DFT results

PET-MAD-S 1.6 (machine-learned potential) run on trigonal In2AlN3 in P-3m1, trigonal, -2.4% axial strain in the [0001] direction finished: volume = 11.0 Å^3/atom
DFT-r2SCAN run on Li2Rh2PdZn in P-6m2 finished: volume = 13.5 Å^3/atom
PET-OMat-S+D3(BJ) (machine-learned potential) run on tetragonal InAl2N3 in I-4m2, tetragonal finished: volume = 12.0 Å^3/atom
DFT-r2SCAN run on tetragonal KSrTiNbO6 in P4mm, tetragonal finished: volume = 12.5 Å^3/atom
DFT-r2SCAN run on tetragonal BaAg2O4 in I41/a, tetragonal finished: volume = 15.1 Å^3/atom
DFT-PBEsol run on Tc in Fm-3m finished: volume = 14.1 Å^3/atom; vs experiment: Tc (P63/mmc): volume 14.30 Å³/atom (diffraction)
PET-OMat-S (machine-learned potential) run on rhombohedral CaCN2 in R-3m, rhombohedral, under 4 GPa finished: volume = 14.1 Å^3/atom; vs experiment: CaCN2 (R-3m) at ambient pressure: volume 14.54 Å³/atom (diffraction)
DFT-PBE run on A15 Nb3Sn finished: volume = 18.8 Å^3/atom; vs experiment: volume 18.42 Å³/atom (diffraction)
GFN1-xTB (tight binding) run on Ge3C in P-4m2 finished: volume = 18.3 Å^3/atom
DFT-r2SCAN run on rhombohedral LuCuGaO4 in R3m, rhombohedral finished: volume = 11.8 Å^3/atom
DFT-PBE run on cubic MgNbPt in F-43m, cubic finished: volume = 19.8 Å^3/atom
DFT-r2SCAN run on chalcopyrite CuGaS2 in I-42d finished: volume = 18.6 Å^3/atom; vs experiment: volume 18.72 Å³/atom (diffraction)
DFT-PBEsol run on α-KHF2 in I4/mcm finished: volume = 13.3 Å^3/atom; vs experiment: volume 13.68 Å³/atom (diffraction)
DFT-PBEsol run on rock-salt PbS finished: volume = 25.8 Å^3/atom; vs experiment: volume 25.91 Å³/atom (150 K, diffraction)
r²SCAN+rVV10 run on tetragonal LaTiO2N in I4/mcm, tetragonal finished: volume = 12.1 Å^3/atom
PET-OMat-S (machine-learned potential) run on cubic Mo3Ag in Pm-3m, cubic finished: volume = 15.9 Å^3/atom
DFT-PBE run on hexagonal Y3MnAl3Ge2 in P-62m, hexagonal finished: volume = 19.8 Å^3/atom
DFT-r2SCAN run on cubic HgF2, under 3 GPa finished: volume = 14.0 Å^3/atom; vs experiment: HgF2 (Fm-3m) at ambient pressure: volume 14.17 Å³/atom (diffraction)
DFT-HSE06 run on hexagonal CsLiWO4 in P63, hexagonal finished: volume = 20.7 Å^3/atom
DFT-r2SCAN run on NdZn5 in P6/mmm finished: volume = 17.2 Å^3/atom; vs experiment: volume 17.88 Å³/atom (diffraction)
DFT-PBE run on tetragonal BaMnNiAs2 in P4/nmm, tetragonal finished: volume = 21.4 Å^3/atom
DFT-PBEsol run on Cu3Au-type PtCu3 finished: volume = 12.4 Å^3/atom
DFT-PBEsol run on cubic NbV3Fe4Sb4 in P-43m, cubic finished: volume = 16.0 Å^3/atom
DFT-PBEsol run on tetragonal Ti2WAl5 in P4/mmm, tetragonal finished: volume = 15.4 Å^3/atom
r²SCAN+U run on tetragonal KLaCoO4 in P4/nmm, tetragonal finished: volume = 13.8 Å^3/atom
DFT-PBE run on KMgCoH6 in C2/m finished: volume = 13.8 Å^3/atom
SevenNet-0 (machine-learned potential) run on trigonal CuIr in P-3m1, trigonal finished: volume = 13.5 Å^3/atom
DFT-PBEsol run on hcp Mg, under 2 GPa finished: volume = 21.4 Å^3/atom; vs experiment: Mg (P63/mmc) at ambient pressure: volume 23.79 Å³/atom (diffraction)
DFT-PBEsol run on hexagonal BP in P-6m2, hexagonal finished: volume = 10.2 Å^3/atom; vs experiment: BP (F-43m): volume 11.68 Å³/atom (diffraction)
DFT-r2SCAN run on orthorhombic CsLiAu2Te2 in Cccm, orthorhombic finished: volume = 32.6 Å^3/atom
DFT-r2SCAN run on tetragonal Zr4FeNi in I422, tetragonal finished: volume = 18.7 Å^3/atom
DFT-PBE run on zinc-blende InSb in F-43m finished: volume = 36.6 Å^3/atom; vs experiment: volume 33.98 Å³/atom (diffraction)